tetragonal Ga₂In₃Sb₅ [I-4m2, No. 119]
functional: GGA-PBEsol
volume: 32.2 Å³/atom

orthorhombic Ir₅V₂W [Pbam, No. 55]
functional: r²SCAN
plasma frequency: 4.43 eV
rms Fermi velocity: 4.36 ×10⁵ m/s
resistivity times mean free path: 12.2 ×10⁻¹⁶ Ω m²
lowest plasma frequency: 3.50 eV
highest plasma frequency: 5.37 eV
resistivity times mean free path along best axis: 8.08 ×10⁻¹⁶ Ω m²

monoclinic NiO₄W [C2/m, No. 12]
functional: r²SCAN+U
bulk modulus: 146 GPa
expt.: NiO4W (monoclinic wolframite, P2/c): bulk modulus 137 GPa (powder, high-pressure synchrotron XRD)

KPbP [P63mc]
functional: r²SCAN+rVV10
nearest neighbours (Pb–P): 2.73 Å
nearest neighbours (K–P): 3.16 Å

monoclinic K₄S₂SeZn(001) surface [P2₁/c, No. 14]
functional: r²SCAN
surface ionization energy: 3.97 eV

orthorhombic Fr₂MgSe₂ [Ibam, No. 72]
functional: r²SCAN+rVV10
nearest neighbours (Mg–Se): 2.60 Å
nearest neighbours (Fr–Se): 3.70 Å

monoclinic Bi₂NaO₆Ru(001) surface [P2₁/c, No. 14], 12.0-Å-thick slab
functional: GGA-PBEsol
remark: not the ground state
surface energy: 0.77 J/m2

tetragonal Ni₂PtZr [I-4m2, No. 119]
functional: r²SCAN
interband ε2 (3 eV): 16
interband ε2 (5 eV): 10